r2SCAN+SOC run on tetragonal yttrium oxide fluoride finished: r²SCAN energy gap with spin-orbit interaction = 5.46 eV; vs experimental value: YOF (R-3m): band gap = 7.2 eV (powder)